DFT results

Formula; Space group; Case; Theory; Remark; Result; lab value
Na3Tl4AgCl8; R-3m, rhombohedral; -; r²SCAN+rVV10; -; "energy above hull 38 meV/atom; cohesive energy 3.12 eV/atom; density 5.08 g/cm³; formation energy with spin-orbit coupling -1.417 eV/atom"; -
Sr3Au4Ge4; Immm, orthorhombic; -; r2SCAN meta-GGA; -; "states at the Fermi level per eV per atom of its element (Sr 4d) 0.45; states at the Fermi level per eV per atom of its element (Au 5d) 0.13; states at the Fermi level per eV per atom of its element (Ge 4s) 0.031; states at the Fermi level per eV per atom of its element (Ge 4p) 0.57"; -
Fr5PaO5; C2/m; -; r²SCAN+rVV10; -; "electrons per atom (filled shells, Pa 6d) 1.8; band centre from the valence band top (filled shells, Pa 6d) -2.16 eV; electrons per atom (filled shells, Pa 5f) 1.6; band centre from the valence band top (filled shells, Pa 5f) -1.10 eV; electrons per atom (filled shells, O 2p) 5.0; band centre from the valence band top (filled shells, O 2p) -1.27 eV"; -
Sc5SiS4; I4/m; (001) surface, ending in Sc5SiS4 over Sc5SiS4; r2SCAN meta-GGA; -; work function 3.06 eV; -
BaZrO3; I4/mcm, tetragonal; +1.5% (001) biaxial strain; DFT (PBEsol); -; volume 14.9 Å³ per atom; unstrained BaZrO3 (Pm-3m): volume = 14.73 Å³/atom (diffraction)
Y2Mo3O12; Pba2, orthorhombic; absolute temperature 300 K; r2SCAN meta-GGA; -; cubic forces at classical thermal displacements percent of harmonic 14; -
CsSn6Te8(11-20) surface; P-3, trigonal; -; r²SCAN+rVV10; -; work function 4.14 eV; -
Cs3As7; Cmc21, orthorhombic; temperature: 300; Boltzmann equation in PET-MAD, on a structure that the potential relaxed and DFT didn't; -; mean width of the phonons, as a share of their frequency, at 300 K by the Boltzmann equation in a learned potential 8.91 %; -
Zr2TiNi2Pd2As4; Pm; -; HSE06 + spin-orbit coupling; -; "undoped conductivity over relaxation time (third, 300 K) 9.4 ×10¹⁸ per Ω m s; undoped conductivity over relaxation time (third, 600 K) 11 ×10¹⁸ per Ω m s; undoped conductivity over relaxation time (third, 900 K) 13 ×10¹⁸ per Ω m s"; -
BaSrAuSb; F-43m, cubic; -; HSE06 hybrid DFT; -; volume 33.2 Å³ per atom; -
YSc2Au2; P4/mbm; -; r2SCAN meta-GGA; -; "colour CIELAB (L*) 80; colour CIELAB (a*) -2; colour CIELAB (b*) 11; colour CIELAB (C*) 11"; -
BiInTe3; P21/m, monoclinic; free carriers (electrons); HSE06 + spin-orbit coupling; -; "Seebeck coefficient at 300 K (doping 1e+18 per cm³) -387 μV/K; Seebeck coefficient at 300 K (doping 1e+19 per cm³) -211 μV/K; Seebeck coefficient at 300 K (doping 1e+20 per cm³) -63 μV/K"; -
Zn4TeSe3; I-42m, tetragonal; -; r²SCAN+rVV10; -; bulk modulus 63 GPa; -
BaCa2SbP; P4mm; at 300 K; r²SCAN+rVV10; -; "frequency below which heat is carried in 100 nm grains (50%) 62 cm-1; frequency below which heat is carried in 100 nm grains (90%) 260 cm-1"; -
CuMgPtO4; P2/m; -; r²SCAN+rVV10; -; volume 10.4 Å³ per atom; -
NaBaBi; P-62m; -; r²SCAN+rVV10; -; calculated band gap 0.88 eV; -
C16H13F6N5O; P1; -; r²SCAN+rVV10; -; "mean Bader basin volume (C) 7.7 Å³; mean Bader basin volume (H) 5.7 Å³; mean Bader basin volume (O) 17.2 Å³; mean Bader basin volume (N) 13.3 Å³; mean Bader basin volume (F) 15.6 Å³"; -
PbPdBr6; C2/c; -; r²SCAN+rVV10; -; "energy above hull 8 meV/atom; cohesive energy 2.64 eV/atom; density 5.64 g/cm³; formation energy with spin-orbit coupling -0.543 eV/atom"; -
D022 TaPd3; I4/mmm; +1.5% biaxial strain in the (001) plane; HSE06 hybrid DFT; -; calculated band gap 0.00 eV; -
Hf2NbTe2; I4/mmm; -; HSE06+D3(BJ); -; energy of formation -0.75 eV per atom; -
SnH2I2; C2/m, monoclinic; -; r²SCAN+rVV10; -; "mean Bader basin volume (Sn) 29.9 Å³; mean Bader basin volume (H) 10.5 Å³; mean Bader basin volume (I) 51.6 Å³"; -
Sc6SnSiO2; Fm-3m, cubic; -; rMS-RPBEl; -; energy of formation -1.39 eV per atom; -
Cu2Zr2O5; P-1, triclinic; -; r2SCAN meta-GGA; -; volume 11.6 Å³ per atom; -
CaMnRuAs2; I-4m2, tetragonal; -; r2SCAN meta-GGA; -; "quadrupole coupling size (Mn) 25.3 MHz; highest NQR line (Mn) 7.18 MHz; field gradient Vzz (Ru) 3.72 ×10²¹ V/m²; field gradient's asymmetry (Ru) 0.01; quadrupole coupling size (Ru) 41.4 MHz; highest NQR line (Ru) 12.4 MHz"; -
Sr2TiO3F2; P4/nmm; Ti vacancy, in the growth that favours it most; r²SCAN with HSE06 band edges; -; formation energy with Fermi level at valence band top (charge -4) 12.77 eV; -
InSb4Te7; P-3m1, trigonal; 121Sb Mössbauer resonance; r²SCAN+rVV10; -; mean isomer shift against InSb -6.01 mm/s; -
BaGe2Te4; I4/m, tetragonal; -; r²SCAN+rVV10; -; "field gradient Vzz (Ba) 12.6 ×10²¹ V/m²; field gradient's asymmetry (Ba) 0.00; quadrupole coupling size (Ba) 71.9 MHz; highest NQR line (Ba) 35.9 MHz; field gradient Vzz (Ge) -0.92 ×10²¹ V/m²; field gradient's asymmetry (Ge) 0.00"; -
La2Ti2O5S2; I4/mmm, tetragonal; vacancy on the S sublattice (V_{S}), at the chemical potential limit most favorable to the defect; r²SCAN with HSE06 band edges; "further charges may be stable; By its imaginary polar vibration the perfect crystal would distort at 0 K, and these numbers are for the undistorted form"; formation energy with Fermi level in mid gap -0.01 eV; -
K2LiSb; R3m; -; HSEsol; -; volume 32.8 Å³ per atom; -
La2IrO6; P21/c, monoclinic; -; Boltzmann equation in r²SCAN; -; "share of the lattice thermal conductivity that is tunnelling between modes at 300 K by the Boltzmann equation in r2SCAN 7.21 %; mean width of the phonons, as a share of their frequency, in r2SCAN at 300 K 2.5 %"; -
Ca3La3Au4; Amm2, orthorhombic; -; r2SCAN meta-GGA; -; "colour CIELAB (L*) 84; colour CIELAB (a*) -3; colour CIELAB (b*) 8; colour CIELAB (C*) 9"; -
MnTe2; R-3m, rhombohedral; -; r²SCAN+rVV10; -; "mean Bader charge (Mn) 0.85 e; mean Bader charge (Te) -0.43 e"; -